Computed values

| compound | symmetry | expt. | functional | remark | result |
|---|---|---|---|---|---|
| CrVO$_{3}$ | R3c | - | r2SCAN+U | the magnetic order is undecided | highest magnetic moment on any atom 2.39 Bohr magnetons; magnetization 0.00 T; energy by which FM order is favored over the best competing order -28.6 meV per magnetic atom |
| CaAs | Fm-3m | - | r2SCAN | the magnetic order is undecided | highest magnetic moment on any atom 0.29 Bohr magnetons; magnetization 0.10 T; absolute value of the spin polarization at E$_{F}$ 51 %; energy by which FM order is favored over the best competing order -0.3 meV per magnetic atom |
| Sr2CuCoO4 | P42/mcm | - | r2SCAN | - | highest magnetic moment on any atom 2.17 Bohr magnetons; magnetization 0.00 T; energy by which FM order is favored over the best competing order -40 meV per magnetic atom |
| CaCoOS | P6$_{3}$mc | ordered moment 2.72 μB (for Co, 8 K, neutron powder diffraction) | r2SCAN | - | highest magnetic moment on any atom 2.16 Bohr magnetons; magnetization 0.00 T; energy by which FM order is favored over the best competing order -36 meV per magnetic atom |
| molybdenum ferrite | P4$_{1}$22 | Fe2MoO4 (inverse spinel, Fd-3m): saturation moment per atom 0.0257 μB (0 K) | r2SCAN+U | - | highest magnetic moment on any atom 3.96 Bohr magnetons; magnetization 0.29 T; energy by which FM order is favored over the best competing order -107 meV per magnetic atom |
| Ra2CuWO6 | I4/mmm | - | r2SCAN | - | highest magnetic moment on any atom 0.67 Bohr magnetons; magnetization 0.00 T; energy by which FM order is favored over the best competing order -36 meV per magnetic atom |
| MgNiTc$_{2}$O$_{6}$ | R3 | - | r2SCAN+U | - | highest magnetic moment on any atom 1.64 Bohr magnetons; magnetization 0.00 T; energy by which FM order is favored over the best competing order -155 meV per magnetic atom |
| FeCrO$_{3}$(PO$_{4}$) | P1 | - | r2SCAN+U | - | highest magnetic moment on any atom 3.97 Bohr magnetons; magnetization 0.00 T; energy by which FM order is favored over the best competing order -13 meV per magnetic atom |